C18H30N4O8S2 (space group P-1); r2SCAN+SOC; r2SCAN-calculated gap including spin-orbit effects 3.38 eV
Cs2U3PuO12 (space group R-3m); r2SCAN+U; average QTAIM atomic volume of Cs 42.2 Å³; average QTAIM atomic volume of U 14.3 Å³; average QTAIM atomic volume of Pu 16.3 Å³; average QTAIM atomic volume of O 17.3 Å³
Zr2Mn3Fe (space group Ama2), double counting: fixed, bands: r2scan, kelvin: 600; r2SCAN+DMFT at 600 K with a fixed double counting, paramagnetic; DMFT bandgap Eg in the PM phase 0.0 eV; maximum persistent local magnetic moment along one axis in the paramagnetic state (DMFT) 1.14 μB; largest equal-time local moment along one axis in DMFT 2.38 μB
ZnGaNO (space group Pca21), -1.5% uniaxial strain along [100]; DFT (r2SCAN); atomic volume 11.6 A^3/atom
Y2RhSi3 (space group P6/mmm); DFT (r2SCAN); Drude plasma frequency 3.54 eV; rms band velocity at the Fermi level 4.75 ×10⁵ m/s; resistivity–mean free path product (ρλ) 20.9 ×10⁻¹⁶ Ω m²; min. plasma freq. 3.32 eV; maximum plasma frequency 3.94 eV; ρλ product along the best axis 15.5 ×10⁻¹⁶ Ω m²
LuIn2AuO6 (space group P-1); SCAN+rVV10; atomic volume 12.5 A^3/atom
Sr2Ca3Sb3 (space group P6_3/mcm); r2SCAN+rVV10; (ρλ)_max (worst transport axis) 452 ×10⁻¹⁶ Ω m²; transport spin polarization 14 %
Ge25As27Te18Se30 glass (at.%); r2SCAN with HSE06's shift (remark: a learned potential made the glass); n(1550 nm) 3.436
PtS(101) (space group P4_2/m), terminated by Pt over 2 S, from the bulk band edges; hybrid DFT (HSE06); surface ionisation energy 5.91 eV
IrPS (space group Pca21); DFT (r2SCAN); nonpolar reference energy per atom above the polar state 571 meV/atom
RbScSnCl6 (space group P312); r2SCAN+rVV10; energy separation ΔE to the next valence band 1.44 eV
cyanospinel K2Hg(CN)4; BLYP; atomic volume 26.1 A^3/atom [experimental value: volume 23.61 Å³/atom (diffraction)]